Ni$_2$PdO$_4$ (Cmmm, orthorhombic) was studied in r2SCAN+U, where its energy above hull equals 13 meV/atom and its density equals 6.40 g/cm³.
Within mBJ, a neutral Si-on-Ga antisite defect in Ga$_2$Si$_2$O$_7$ (C2/m, monoclinic) (33-atom simulation cell) is found to have a computed widest gap near the Fermi level of 5.403 eV and a computed gap between filled and empty levels of 0.000 eV.
Rb$_2$NbSeBr$_4$Cl (I4mm, tetragonal) was studied in PBEsol (remark: doubtful), where its hole mass (harmonic mean over directions) equals 1.243 m_e.
Within r2SCAN, Ba$_2$Sr$_3$Zn$_2$ (Cmmm, orthorhombic) is found to have an electrons per atom (filled shells, Ba 5p) of 6.0, a band centre from the Fermi level (filled shells, Ba 5p) of -14.47 eV, an electrons per atom (filled shells, Zn 3d) of 10 and a band centre from the Fermi level (filled shells, Zn 3d) of -7.13 eV.
Fr2TlF3 (Cmcm) was studied in r2SCAN shifted to the HSE06 gap, where its refractive index at long wavelengths equals 1.75, its electronic permittivity equals 3.06, its refractive index at 589 nm equals 1.79, its birefringence at long wavelengths equals 0.040, its birefringence at 589 nm equals 0.065 and its Abbe number equals 23.
OsGeSi (Cmce, orthorhombic) was studied in r2SCAN, where its formation energy equals -0.20 eV/atom.
Within r2SCAN+rVV10, La$_4$SnPS$_2$ (P2/m, monoclinic) (remark: metallic, and in good metals electrons carry most of the heat) is found to have a bulk over shear modulus of 1.76, a longitudinal sound speed of 4.67 km/s, a transverse sound speed of 2.65 km/s, a mean sound speed of 2.95 km/s, a Debye temperature of 288 K and a minimum lattice thermal conductivity of 0.60 W/(m K).
Within PET-OMat-S (machine-learned potential), tetragonal triuranium silicide (under biaxial strain of +2.4% in the (100) plane) is found to have a volume of 19.7 Å³/atom. Measurements on unstrained U3Si (I4/mcm) find a volume of 19.77 Å³/atom (diffraction).
Within r2SCAN+U, Sr$_2$FeGeO$_6$ (Fm$\bar{3}$m, cubic) is found to have a states at the Fermi level of 0.34 per eV per atom.
S (Pa-3) was studied in r2SCAN+D4, where its formation energy equals 0.06 eV/atom. In the lab, S (monoclinic, P21/c) shows a formation enthalpy of 0.3 kJ/mol (298 K, relative to rhombic S).
Within HSE06, BaSi2 (P6/mmm) (-3% biaxial strain in the (11-20) plane, other dimensions held) (remark: without LO-TO splitting) is found to have a highest zone-center phonon frequency of 484 cm-1. As measured, BaSi2 (orthorhombic, Pnma) has a highest zone-centre phonon of 486 cm⁻¹ (film, Raman microscopy).
Pt$_2$Te$_3$ (R$\bar{3}$m, rhombohedral) (T = 300 K) was studied in r2SCAN+rVV10, where its frequency below which heat is carried (50%) equals 55 cm-1 and its frequency below which heat is carried (90%) equals 92 cm-1.